Compound; Space group; Case; Method; Volume per atom [Å3/atom]; experiment
rhombohedral Pb₇S₃Se₃Te; R3m; -; SevenNet-0 (machine-learned potential); 29; -
rhombohedral PdPbI₆; R-3m; -0.75% equibiaxial strain in (0001); PBEsol; 40; -
cubic Ni₂SiO₄; Fd-3m; under an applied pressure of 10 GPa; MACE-MPA-0 (machine-learned potential); 9; Ni2SiO4 (Fd-3m) at ambient pressure: volume = 9.30 Å³/atom (293 K, diffraction)
tetragonal Bi₂CoFeO₆; P4mm; -; HSE06; 13; -
rhombohedral Th₂AsS; R-3m; -; r2SCAN; 25; -
ScMnRhPt; F-43m; -; MACE-MPA-0 (machine-learned potential); 16; -
tetragonal BaPbCl₄; P4/mmm; -; r²SCAN-L; 30; -
monoclinic LiBaInO₃; P2₁/m; -; r2SCAN; 14; -
hexagonal Hf₆Sn₂As; P-62m; -; PET-OMat-S (machine-learned potential); 21; -
monoclinic CsBi₅Co₆O₁₇; C2; -; r²SCAN+rVV10; 16; -
orthorhombic FeAsS; Pmn2₁; -; r2SCAN; 15; FeAsS (P-1): volume = 14.54 Å³/atom (diffraction)
orthorhombic ZrTi₂O₅; Cmc2₁; -; r²SCAN+U; 13; -